How well do first-principles methods describe nitratine (NaNO3) (R-3c)?

### Lattice constant a
| source | value | notes |
|---|---|---|
| DFT (PBEsol) | 5.113 Å | calculated |
| DFT-LDA | 5.01 Å | calculated |
| DFT (PBE) | 5.163 Å | calculated |
| r2SCAN meta-GGA | 5.066 Å | calculated |
| HSE06 hybrid DFT | 5.099 Å | calculated |
| experiment | 5.071 Å | calcite type (NaNO3 structure), hexagonal cell, 296 K |
| experiment | 5.07 Å | nitratite |
| experiment | 5.06 Å | nitratine, calcite type |

### C13
| source | value | notes |
|---|---|---|
| r2SCAN meta-GGA | 20.9 GPa | calculated |
| DFT-LDA | 27.27 GPa | calculated |
| DFT (PBEsol) | 18.59 GPa | calculated |
| MACE-MPA-0 (machine-learned potential) | 15.33 GPa | calculated |
| PET-OMAD-S (machine-learned potential) | 17.33 GPa | calculated |
| experiment | 18 GPa | by ultrasonic pulse echo, on a single crystal |

### Cohesive energy
| source | value | notes |
|---|---|---|
| DFT (PBE) | 4.1 eV/atom | calculated |
| r2SCAN meta-GGA | 3.88 eV/atom | calculated |
| the RPA on formation and cohesion (on r2SCAN's orbitals) | 3.56 eV/atom | calculated |
| r2SCAN+rVV10 | 3.94 eV/atom | calculated |
| experiment | 1795.4 kJ/mol, or 3.7216 eV per atom | enthalpy of atomisation at 298 K |

### Heat capacity at 300 K
| source | value | notes |
|---|---|---|
| DFT (PBEsol) | 87.05 J/(K mol NaNO3) | calculated |
| PET-OMAD-S (machine-learned potential) | 89.9 J/(K mol NaNO3) | calculated |
| experiment | 22.24 cal/(mol K) | heat capacity, II, 298 K |

### C12
| source | value | notes |
|---|---|---|
| DFT (PBEsol) | 22.45 GPa | calculated |
| MACE-MPA-0 (machine-learned potential) | 18 GPa | calculated |
| r2SCAN meta-GGA | 24.1 GPa | calculated |
| PET-OMAD-S (machine-learned potential) | 21.46 GPa | calculated |
| DFT-LDA | 31.57 GPa | calculated |
| experiment | 18.9 GPa | nitratine, single crystal, 298 K |

### Shear modulus
| source | value | notes |
|---|---|---|
| DFT-LDA | 17.19 GPa | calculated |
| PET-OMAD-S (machine-learned potential) | 15.28 GPa | calculated |
| MACE-MPA-0 (machine-learned potential) | 13.01 GPa | calculated |
| HSE06 hybrid DFT | 14 GPa | calculated |
| DFT (PBEsol) | 13.93 GPa | calculated |
| r2SCAN meta-GGA | 16 GPa | calculated |
| SevenNet-0 (machine-learned potential) | 11.9 GPa | calculated |
| r2SCAN+rVV10 | 17 GPa | calculated |
| DFT (PBE) | 12.8 GPa | calculated |
| experiment | 12 GPa | nitratine, single crystal, 298 K, isotropic average |